DFT results

TeSe2 in C2, -1.5% biaxial strain in the (010) plane
functional: HSE06+D3(BJ)
computed bandgap energy: 1.22 eV

Nb5Co2 intermetallic in I4/mmm
functional: DFT (LDA)
computed bandgap energy: 0.00 eV

cesium bismuth sulfide CsBiS2 in R3m, using the TlBiS2 cell parameters
functional: DD-r2SCANH
computed bandgap energy: 1.94 eV
observed: unstrained CsBiS2 (γ): band gap = 1.1 eV

rubidium potassium cadmium oxide RbKCdO2 in I4mm
functional: HSE03
computed bandgap energy: 2.74 eV

titanium tin platinum sulfide TiSnPtS6 in R3, (0001) in-plane biaxial strain of +2.4%, no out-of-plane cell relaxation
functional: HSE06+D3(BJ)
computed bandgap energy: 1.03 eV

K2TiTeSe2 in Cmcm
functional: r2SCAN+rVV10
computed bandgap energy: 0.79 eV

ZrRuGa in Imma
functional: PBEsol+DMFT
computed bandgap energy: 0.00 eV

La3Mg4Al2 intermetallic in C2/m
functional: DFT-r2SCAN
computed bandgap energy: 0.00 eV

LiIn2AsS2 in I-4m2
functional: DFT-HSE06
computed bandgap energy: 1.57 eV

Cs3Cl2Br in P-6m2, -0.8% uniaxial strain along [0001]
functional: HSE06@PBE
computed bandgap energy: 5.74 eV

Ra2MnCmO6 in Fm-3m
functional: DFT-HSE06
computed bandgap energy: 0.00 eV

magnesium mercury telluride MgHgTe2 in P-4m2, -1% isotropic strain within the (001) plane
functional: DFT-HSE06
computed bandgap energy: 1.37 eV

CsNS2O4F2 in P21/c
functional: DFT-HSE06
computed bandgap energy: 7.64 eV

body-centered cubic Ta, +2.4% [111] uniaxial strain, lateral dimensions fixed
functional: r2SCAN+SOC
computed bandgap energy: 0.00 eV
observed: unstrained Ta (Im-3m): band gap = 0 eV (a metal, no gap)

nickel cobalt oxide Ni2Co3O8 in P-1
functional: r2SCAN+U
computed bandgap energy: 0.00 eV

C10H9NO2 in P21, at a pressure of 1 GPa
functional: HISS
computed bandgap energy: 4.15 eV

KHI in R3m
functional: DFT-HSE06
computed bandgap energy: 5.49 eV

Tl6TeO12 in R-3
functional: DFT-HSE06
computed bandgap energy: 0.81 eV

copper magnesium hafnium oxide Cu2MgHfO4 in P2/m
functional: DFT-HSE06
computed bandgap energy: 3.39 eV

sodium bismuth tin oxide NaBiSn2O6 in R3
functional: DFT-HSE06
computed bandgap energy: 3.30 eV

In3Ga5Se5S3 in P3m1, at a pressure of 0.5 GPa
functional: HSE06+D3
computed bandgap energy: 1.70 eV

cesium copper technetium chloride CsCu2TcCl8 in C2/m
functional: DFT-HSE06
computed bandgap energy: 0.00 eV

Al4PAsSb2 in I-4
functional: DFT-PBEsol
computed bandgap energy: 1.08 eV

Al6N2P3Sb in Pm
functional: DFT-HSE06
computed bandgap energy: 0.00 eV